| crystal | space group | functional | remark | result | observed |
|---|---|---|---|---|---|
| baddeleyite-type TaNO | - | PBEsol | - | lowest zone-center optical phonon frequency (negative if imaginary) 131.3 cm^-1; average linear thermal expansion coefficient at 300 K 4.179 ppm/K; Grüneisen parameter at 300 K 1.312; Cp at 300 K 53.28 J/(mol K); standard entropy at 298.15 K 48.93 J/(mol K) | - |
| orthorhombic Hf3NbCN3 | Immm | PBEsol+DMFT | - | Sommerfeld constant 5.720 mJ/(mol K²) | - |
| ZrCr2 | Cmcm | r²SCAN | - | 50 K vibrational entropy 6.6 J/(mol K); 100 K vibrational entropy 28.2 J/(mol K); 200 K vibrational entropy 67.8 J/(mol K); 298 K vibrational entropy 95.1 J/(mol K); 600 K vibrational entropy 145.5 J/(mol K); 1000 K vibrational entropy 183.6 J/(mol K) | Zr0.3333Cr0.6667 (alloy, P63/mmc): standard entropy = 28.46 J/(mol K) (298 K, relaxation calorimetry from 1.8 K) |
| hexagonal Sc3Zr | P-6m2 | r²SCAN | - | E_hull 11 meV atom⁻¹; energy of cohesion 4.44 eV/atom; DOS at the Fermi level 0.90 per eV per atom; bare Sommerfeld coefficient 8.52 mJ/(mol K²); crystal density 3.82 g/cm³ | - |
| orthorhombic FeRh2Al8 | Immm | PBEsol+DMFT | not the ground state | Sommerfeld constant 17.18 mJ/(mol K²) | - |
| orthorhombic Ti3O3N2 | Cmc21 | r²SCAN | - | molar heat capacity at constant volume at 50 K 12.0 J/(mol K); molar heat capacity at constant volume at 100 K 47.2 J/(mol K); molar heat capacity at constant volume at 200 K 108.8 J/(mol K); molar heat capacity at constant volume at 298 K 144.0 J/(mol K); molar heat capacity at constant volume at 600 K 181.6 J/(mol K); molar heat capacity at constant volume at 1000 K 192.8 J/(mol K) | - |
| tetragonal PbAm2O2 | I4/mmm | r²SCAN | - | E_hull 11 meV atom⁻¹; energy of cohesion 4.92 eV/atom; DOS at the Fermi level 0.77 per eV per atom; bare Sommerfeld coefficient 9.10 mJ/(mol K²); crystal density 11.12 g/cm³; formation energy with SOC -2.408 eV/atom | - |
| monoclinic Cs3Sc2ThTe6 | C2/m | r²SCAN+rVV10 | - | E_hull 9 meV atom⁻¹; energy of cohesion 4.13 eV/atom; DOS at the Fermi level 0.47 per eV per atom; bare Sommerfeld coefficient 13.2 mJ/(mol K²); crystal density 5.55 g/cm³; formation energy with SOC -1.448 eV/atom | - |
| Sr2Pt4SnSb3 | P-4m2 | r²SCAN | - | E_hull 17 meV atom⁻¹; energy of cohesion 4.58 eV/atom; DOS at the Fermi level 0.46 per eV per atom; bare Sommerfeld coefficient 10.9 mJ/(mol K²); crystal density 10.29 g/cm³; formation energy with SOC -0.825 eV/atom | - |
| tetragonal Nb5Se2 | I4/mmm | PBEsol+DMFT | - | Sommerfeld constant 15.421 mJ/(mol K²) | - |
| tetragonal HfTiCo2Ir2Al2 | P-4m2 | r²SCAN | - | E_hull 5 meV atom⁻¹; energy of cohesion 6.12 eV/atom; DOS at the Fermi level 0.28 per eV per atom; bare Sommerfeld coefficient 5.20 mJ/(mol K²); crystal density 11.48 g/cm³; formation energy with SOC -0.875 eV/atom | - |
| monoclinic Sc6AuIn3 | P21/m | r²SCAN | - | E_hull 63 meV atom⁻¹; energy of cohesion 4.00 eV/atom; DOS at the Fermi level 0.55 per eV per atom; bare Sommerfeld coefficient 12.9 mJ/(mol K²); crystal density 6.04 g/cm³; formation energy with SOC -0.530 eV/atom | - |